r²SCAN+U gives CaNpO4 [C2/m] an E above hull of 23 meV/atom and a ρ$_{calc}$ of 7.40 g/cm^3.

r²SCAN+rVV10 with HSE06 band edges gives a substitutional Al impurity at the Si site in CaAg$_{2}$SiSe$_{4}$ [I222] (under the most favorable growth conditions for the defect) (remark: Its formation energy is below zero at every Fermi level, so either the crystal takes up this defect in bulk, or a competing phase that would limit it isn't listed) a formation energy for E$_{F}$ in the middle of the band gap of -0.74 eV.

DFT (r2SCAN) predicts that Ca$_{2}$Al$_{3}$Si [R$\bar{3}$m] has a L* of 81, an a* coordinate in CIELAB color space of 1, a colour coordinate b* of 1 and a CIELAB chroma C* of 2.

DFT (r2SCAN) gives a LiPrGe$_{2}$(100) slab [Pnma] (Li-terminated, with Pr beneath) an outward relaxation of surface Li atoms relative to the slab center of 0.01 Å.

HSEsol gives CaCu$_{2}$SiTe$_{4}$ [I$\bar{4}$2m] a calculated E$_{gap}$ of 1.62 eV.

PET-OMat-S (machine-learned potential) gives Ni$_{3}$CuAl$_{2}$ [P3m1] a K$_{0}$ of 141 GPa.

DFT (r2SCAN) gives RhTaO$_{4}$ [P2/c] a V$_{zz}$(Rh) of 1.25 ×10²¹ V/m², an electric field gradient asymmetry η at the rhodium nucleus of 0.52, a V$_{zz}$(Ta) of 11.1 ×10²¹ V/m², an electric field gradient asymmetry η at the tantalum nucleus of 0.74, a magnitude of the Ta quadrupole coupling constant of 850 MHz and a highest Ta NQR frequency of 172 MHz.

r²SCAN+U+rVV10 predicts that Rb2Cu3PaCl12 [C2/m] has a g(E$_{F}$) of 0.074 per eV per atom.

HSEsol predicts that a CaO$_{2}$(001) slab [Immm] (film 6.8 angstroms in thickness) has a surface ionization potential of 4.66 eV.

r²SCAN+rVV10 gives Ca4Sb2N [I4/mmm] a minimum calcium–nitrogen bond distance d$_{min}$ of 2.38 Å and a minimum calcium–antimony bond distance d$_{min}$ of 3.20 Å.

DFT (r2SCAN) predicts that a LaY$_{4}$In$_{5}$(001) slab [P4/mmm] (In-terminated, with Y, In, Y, In and Y beneath and, on the other side, La-terminated, with In beneath) has an average surface energy of the two slab faces of 1.10 J/m² and a mean surface stress (f$_{xx}$ + f$_{yy}$)/2 (tension positive) of 1.1 N/m.

DFT (r2SCAN) gives BaPr$_{2}$MnS$_{5}$ [I4/mcm] a shear modulus of 32.5 GPa, a modulus of elasticity of 83.0 GPa, a Poisson's ratio of 0.28, a ρ$_{calc}$ of 4.82 g/cm^3, a bulk modulus of 61.9 GPa and a universal anisotropy index A^U of 0.08.

HSE06 + SOC predicts that Ag$_{6}$TaVS$_{8}$ [P$\bar{4}$m2] has an intrinsic S$_{aa}$(900 K) of 1049 μV/K and a Seebeck coefficient S$_{c}$ of the undoped material at 900 K of 827 μV/K.

DD-RSH-CAM predicts that a substitutional Al impurity at the Ti site in ordered Hf$_{0.875}$Ti$_{0.125}$O$_{2}$ [P1] has a (0/-) thermodynamic transition level above the valence band edge of 1.87 eV and a (0/-) thermodynamic transition level below the conduction band edge of 4.06 eV.

hybrid DFT (HSE06) gives BeZn$_{3}$Se$_{4}$ [R3m] a calculated E$_{gap}$ of 2.76 eV.

r²SCAN+rVV10 gives C14H19NO [Pc] an elastic constant C$_{11}$ of 15.8 GPa, an elastic constant C$_{12}$ of 9.7 GPa, an elastic constant C$_{13}$ of 10.1 GPa, an elastic constant C$_{22}$ of 16.1 GPa, an elastic constant C$_{23}$ of 13.5 GPa and an elastic constant C$_{33}$ of 21.0 GPa.

DFT (r2SCAN) predicts that Sr$_{3}$YMg$_{4}$ [P4/mmm] has a Sr-4d N(E$_{F}$) per eV per Sr atom of 0.97 and an Y-4d N(E$_{F}$) per eV per Y atom of 1.17.

r²SCAN+rVV10 gives CrMoSe$_{2}$S$_{2}$ [P$\bar{6}$m2] a ρ$_{calc}$ of 5.38 g/cm^3, an energy relative to competing phases of 92 meV/atom and an E$_{coh}$ per atom of 4.29 eV atom⁻¹.

DFT (r2SCAN) predicts that NaVWO$_{6}$ [Cm] has a density-of-states mass of conduction electrons of 24 m_0, an effective density of states at the conduction band edge at room temperature of 2.9e+21 per cm³, a splitting between the lowest and second-lowest conduction bands of 0.60 eV, an effective mass (holes) of 6.1 m_0, a hole density-of-states effective mass of 13 m_0 and a 300 K effective density of valence-band states N$_{V}$ of 1.2e+21 per cm³.

DFT (LDA) predicts that Sc$_{2}$SbSe [R$\bar{3}$m] has a lowest q = 0 optical phonon frequency ν$_{opt}$ (minus sign if imaginary) of 149.9 cm⁻¹.

MACE-MPA-0 (machine-learned potential) predicts that LaCuOS [P4/nmm] has a lowest q = 0 optical phonon frequency ν$_{opt}$ (minus sign if imaginary) of 49.54 cm⁻¹.

r²SCAN+D3 predicts that EuAuSb [P6$_{3}$/mmc] has a V/N of 26.2 Å3/atom. When it is measured, the volume is 26.70 Å³/atom (diffraction).

DFT (r2SCAN) predicts that Y$_{2}$Ni$_{4}$CuAs$_{3}$ [P$\bar{4}$m2] has an Y-4d N(E$_{F}$) per eV per Y atom of 0.56, a Ni-3d N(E$_{F}$) per eV per Ni atom of 0.56, a Cu-3d N(E$_{F}$) per eV per Cu atom of 0.13, an As-4s N(E$_{F}$) per eV per As atom of 0.020 and an As-4p N(E$_{F}$) per eV per As atom of 0.27.

DFT (r2SCAN) gives Ba$_{4}$RhSn [C2/c] a ρ$_{calc}$ of 5.29 g/cm^3.